1. Y2CoRu3 (R-3m), (10-11) surface, ending in Ru over Y and, on the other side, ending in Y over CoRu2: r2SCAN average surface formation energy 1.96 J/m2, azimuthally averaged mean surface stress (tensile > 0) 3.4 N/m
2. FeF3 (iron(III) fluoride) (P6322, no. 182): r2SCAN+U average volume per atom 11.8 Å3/atom; vs observed: FeF3 (R-3c): volume = 12.98 Å³/atom (diffraction)
3. vanadium molybdenum niobium sulfide (VMoNbS6) (Cm, no. 8), +1% (001) biaxial strain: MGGAC electronic DOS in a window of about ±0.2 eV centered on the Fermi energy 0.390 states/eV per atom
4. barium strontium aluminum oxide (BaSrAl4O8) (P1, no. 1): r2SCANh (remark: doubtful: the cell and its end members may not have kept one structure) SrAl2O4–BaAl2O4 mixing energy (C2 endmembers as reference) 6.169 meV/atom
5. L10 PtV, +2% biaxial strain in (001), no Poisson relaxation: r2SCAN (remark: without LO-TO splitting) highest Γ-point phonon frequency 210 cm^-1
6. DyCo2B2 (I4/mmm): r2SCAN (remark: metallic, and in good metals electrons carry most of the heat) Wiedemann–Franz estimate of κ_e at T = 300 K 60 W/(m·K), bulk-to-shear modulus ratio 1.36, speed of sound (longitudinal) 6.02 km s⁻¹, shear wave velocity 3.67 km s⁻¹, average sound velocity 4.05 km s⁻¹, Debye characteristic temperature 532 K, κ_min 1.4 W/(m·K)
7. rubidium praseodymium samarium telluride (Rb3PrSm2Te6) (C2/m, no. 12): r2SCAN+rVV10 shortest Sm–Te bond length 3.16 angstrom, shortest Pr–Te bond length 3.20 angstrom, shortest Rb–Te bond length 3.60 angstrom
8. strontium rhodium indium silicide (SrRh2InSi) (P4/nmm, no. 129): r2SCAN real part ε_1 of the complex permittivity for 633 nm light -6.3, optical dielectric constant (imaginary part, 633 nm) 15